Calculated properties

[r²SCAN] yttrium(III) oxide (Y2O3) in Pbcn: volumetric mass density = 5.32 g cm⁻³, decomposition energy ΔEd (compound minus competing phases) = 64 meV/atom, cohesive energy = 7.16 eV atom⁻¹ [measured: Y2O3 (bcc, Ia-3): density 5.03 g/cm³; Y2O3 (cubic, Ia-3): cohesive energy 7.2726 eV per atom (0 K)]
[PET-OMAD-S (machine-learned potential)] ordered CdSe0.25Te0.75 in P-4m2 (remark: without LO-TO splitting): highest phonon wavenumber at q = 0 (without LO–TO splitting) = 169 cm-1
[r2SCAN+rVV10] IrK2O3 in Immm (remark: the magnetic order is undecided): maximum magnetic moment on an individual atom = 0.65 Bohr magnetons, μ0M = 0.00 T, abs((N_↑ − N_↓)/(N_↑ + N_↓)) at EF = 0.0 %, ferromagnetic stabilization energy relative to the lowest competing magnetic order = -3 meV per magnetic atom
[r2SCAN with spin-orbit coupling] BaTl2Bi2Se2 in R-3m: Eg (r2SCAN+SOC) = 0.17 eV
[HSE06] TiBa4Po3O12 in R3: magnetic moment per atom = 0.00 μB per atom
[r²SCAN] GaTc4Hf in Cmmm: theoretical E_gap = 0.00 eV
[an optimally tuned hybrid (PBE-based, with a spin-orbit correction)] CsHgBO3 in P213: min. direct gap minus Eg (optimally tuned hybrid DFT) = 0.16 eV
[r2SCAN+rVV10] Ca2BC2N2(CN) in P1: decomposition energy ΔEd (compound minus competing phases) = 549 meV/atom
[LDA (VWN)] In2PAs in P-4m2: theoretical E_gap = 0.00 eV
[r²SCAN] Tl2S in P-3m1: volumetric mass density = 7.64 g cm⁻³, cohesive energy = 2.80 eV atom⁻¹, DOS at the Fermi level = 0.016 per eV per atom [measured: Tl2S (R-3): cohesive energy 2.52 eV per atom (heats of formation); Tl2S (carlinite, R-3): density 8.39 g/cm³ (single crystal)]
[r2SCAN+rVV10] lithium cyanate (LiOCN) in R3m: atomic volume = 10.5 Å^3/atom
[MACE-MPA-0 (machine-learned potential)] strontium disilicide (SrSi2) in P6/mmm: formation energy = -0.32 eV atom⁻¹ [measured: SrSi2 (I41/amd): formation enthalpy -120.9 kJ/mol, or -0.4177 eV/atom (298 K, Knudsen effusion mass spectrometry and weight loss)]
[WC] marcasite-type ruthenium diphosphide in Pnnm: theoretical direct band gap = 0.980 eV
[PBE+D3(BJ)] 2H-tantalum(IV) sulfide, two-dimensional structure, number of layers: 5: cleaving energy = 0.59 J m-2
[HSE06] PtLaSb in P6_3mc: volumetric mass density = 10.01 g cm⁻³
[r²SCAN] Cd4Te3S in P-43m: theoretical E_gap = 1.09 eV